For arsenic (As), the first ionization energy is 9.79 eV.

Tables give the first ionization energy of titanium (Ti) as 6.83 eV.